Computed values

thallium hexachloroplatinate (Tl2PtCl6) (space group Fm-3m); r²SCAN+rVV10; molar heat capacity at constant volume at 50 K 99.9 J/(mol K); molar heat capacity at constant volume at 100 K 153.0 J/(mol K); molar heat capacity at constant volume at 200 K 197.1 J/(mol K); molar heat capacity at constant volume at 298 K 210.6 J/(mol K); molar heat capacity at constant volume at 600 K 220.5 J/(mol K); molar heat capacity at constant volume at 1000 K 223.2 J/(mol K)
CoNi5 (space group P2/m); PBEsol+DMFT; Sommerfeld coefficient γ 149.94 mJ/(mol K²)
Ba₂Ti₂O₅ (space group Pmmm); r²SCAN+U; energy above the convex hull 34 meV per atom; electronic density of states at the Fermi level N(E_F) 0.14 per eV per atom; bare Sommerfeld coefficient 2.88 mJ/(mol K²); volumetric mass density 5.77 g/cm³
Ca₂PtScO₆ (space group P2₁/c); r2SCAN; entropy of lattice vibrations at 50 K 9 J/(mol K); entropy of lattice vibrations at 100 K 42 J/(mol K); entropy of lattice vibrations at 200 K 125 J/(mol K); entropy of lattice vibrations at 298 K 197 J/(mol K); entropy of lattice vibrations at 600 K 350 J/(mol K); entropy of lattice vibrations at 1000 K 472 J/(mol K)
Co₇Ni₂ (space group P-31m); PBEsol+DMFT; Sommerfeld coefficient γ 149.85 mJ/(mol K²)
TiW₂Al₅ (space group P4/mmm), +0.5% strain applied along the [110] axis; PBEsol+DMFT; Sommerfeld coefficient γ 11.240 mJ/(mol K²)
Mg2CdC3N6 (space group C2/m); PBEsol; average electronic part of the relative permittivity 3.825; orientation-averaged linear thermal expansion coefficient α_L(300 K) 10.84 10⁻⁶/K; mode-averaged Grüneisen parameter at T = 300 K 1.229; constant-pressure heat capacity (Cp) at 300 K 202.9 J/(mol K); entropy at 298.15 K 199.3 J/(mol K); orientationally averaged refractive index in the long-wavelength limit 1.956
AgAuZn (space group Cm); r2SCAN; energy above the convex hull 47 meV per atom; cohesive energy (E_coh) 2.71 eV atom⁻¹; electronic density of states at the Fermi level N(E_F) 0.27 per eV per atom; bare Sommerfeld coefficient 1.92 mJ/(mol K²); volumetric mass density 12.61 g/cm³; formation enthalpy with spin-orbit coupling -0.126 eV atom⁻¹
Ti₄V₂Ga₃C₃ (space group C2/c); r2SCAN; energy above the convex hull 0.0 meV per atom; cohesive energy (E_coh) 5.73 eV atom⁻¹; electronic density of states at the Fermi level N(E_F) 0.44 per eV per atom; bare Sommerfeld coefficient 12.6 mJ/(mol K²); volumetric mass density 5.78 g/cm³
La4Pt3 (space group R-3c); r2SCAN; energy above the convex hull 0.0 meV per atom; cohesive energy (E_coh) 5.81 eV atom⁻¹; electronic density of states at the Fermi level N(E_F) 0.82 per eV per atom; bare Sommerfeld coefficient 13.58 mJ/(mol K²); volumetric mass density 9.70 g/cm³; formation enthalpy with spin-orbit coupling -1.094 eV atom⁻¹
V₂TaSn (space group Cmcm); PBEsol+DMFT; Sommerfeld coefficient γ 11.120 mJ/(mol K²)
Nb4Cu3 (space group P6/mmm); r2SCAN; energy above the convex hull 28 meV per atom; cohesive energy (E_coh) 5.33 eV atom⁻¹; electronic density of states at the Fermi level N(E_F) 0.83 per eV per atom; bare Sommerfeld coefficient 13.72 mJ/(mol K²); volumetric mass density 8.78 g/cm³
rock-salt CaSe (space group Fm-3m); r2SCAN; orientation-averaged linear thermal expansion coefficient α_L(300 K) 14.09 10⁻⁶/K; mode-averaged Grüneisen parameter at T = 300 K 1.462; constant-pressure heat capacity (Cp) at 300 K 48.40 J/(mol K); entropy at 298.15 K 68.98 J/(mol K); vs experiment: heat capacity 11.5 cal/(mol K) (298.15 K), standard entropy 67 J/(mol K) (B1, 298.15 K)
SrCu3Sn4O12 (space group Im-3); r2SCAN; entropy of lattice vibrations at 50 K 18 J/(mol K); entropy of lattice vibrations at 100 K 84 J/(mol K); entropy of lattice vibrations at 200 K 244 J/(mol K); entropy of lattice vibrations at 298 K 384 J/(mol K); entropy of lattice vibrations at 600 K 686 J/(mol K); entropy of lattice vibrations at 1000 K 928 J/(mol K)
beta-tungsten (W); r2SCAN; mean atomic volume V_at (T = 300 K) 16.21 Å3/atom; ρ(300 K) 18.83 g/cm³; bulk modulus K_0 in the static approximation 315 GPa; bulk modulus (0 K) 313 GPa; bulk modulus (300 K) 310 GPa; isobaric heat capacity at 300 K 24.1 J/(mol K); vs experiment: volume 16.42 Å³/atom (diffraction), density 19.1 g/cm³ (β (A15, Cr3Si type), pycnometric); W (Im-3m): bulk modulus 323.2 GPa (298 K, isothermal), heat capacity 24.6 J/(mol K) (298 K)
AgZn2AlTe4 (space group I-42m); r²SCAN+rVV10; entropy of lattice vibrations at 50 K 60.0 J/(mol K); entropy of lattice vibrations at 100 K 140.0 J/(mol K); entropy of lattice vibrations at 200 K 253.6 J/(mol K); entropy of lattice vibrations at 298 K 328.0 J/(mol K); entropy of lattice vibrations at 600 K 464.0 J/(mol K); entropy of lattice vibrations at 1000 K 564.8 J/(mol K)
NaCaCu2H6 (space group Fm-3m); r²SCAN, harmonic, at constant volume; isochoric heat capacity at 298 K from r2SCAN harmonic lattice dynamics 137 J/(mol K)
cubic titanium carbide; r2SCAN; electron-phonon interaction constant λ_el-ph 0.21; proportion of the total e-ph coupling strength λ carried by the three lowest-lying branches 39 %; superconducting critical temperature T_c 0.00 K; superconducting critical temperature T_c (anisotropic calculation) 0.00 K; electronic specific heat coefficient γ including electron-phonon enhancement 0.71 mJ/(K² mol of formula units); total density of states at E_F (spin up + spin down) 0.12 per eV per atom; vs experiment: superconducting temperature 1.15 K, Sommerfeld coefficient 0.51 mJ/(mol K²) (B1 (NaCl type))
Y₅ScFe₂O₂ (space group Amm2); PBEsol+DMFT; Sommerfeld coefficient γ 21.60 mJ/(mol K²)
Sc3As (space group Pnma); r2SCAN; energy above the convex hull 7 meV per atom; cohesive energy (E_coh) 4.56 eV atom⁻¹; electronic density of states at the Fermi level N(E_F) 0.53 per eV per atom; bare Sommerfeld coefficient 4.96 mJ/(mol K²); volumetric mass density 4.00 g/cm³
Ti₆Mo₅Ni (space group Cmmm); r2SCAN; energy above the convex hull 70 meV per atom; cohesive energy (E_coh) 5.18 eV atom⁻¹; electronic density of states at the Fermi level N(E_F) 1.05 per eV per atom; bare Sommerfeld coefficient 29.8 mJ/(mol K²); volumetric mass density 7.49 g/cm³
trivanadium silicide (V3Si) (space group I-42m); r2SCAN; energy above the convex hull 115 meV per atom; cohesive energy (E_coh) 5.06 eV atom⁻¹; electronic density of states at the Fermi level N(E_F) 0.52 per eV per atom; bare Sommerfeld coefficient 4.96 mJ/(mol K²); volumetric mass density 5.69 g/cm³; vs experiment: V3Si (A15, Pm-3n): Sommerfeld coefficient 52.8 mJ/(mol K²); V3Si (Pm-3n): density 5.7 g/cm³ (298 K)
amorphous GeSiSe (atomic ratio Ge:Si:Se = 44:23:33); r²SCAN+rVV10 (remark: a learned potential made the glass); phonon contribution to the entropy at 300 K 4.03 k_B per atom; zero-point energy per atom 36.5 meV per atom
Cu₇In₃ (Cu → Pt substitution at 8 of 28 Cu sites); r2SCAN (remark: it fails the test of stability); excess volume relative to the pure elements -8.74 %; formation enthalpy -0.237 eV/atom; decomposition energy (compound minus competing phases) 0.068 eV/atom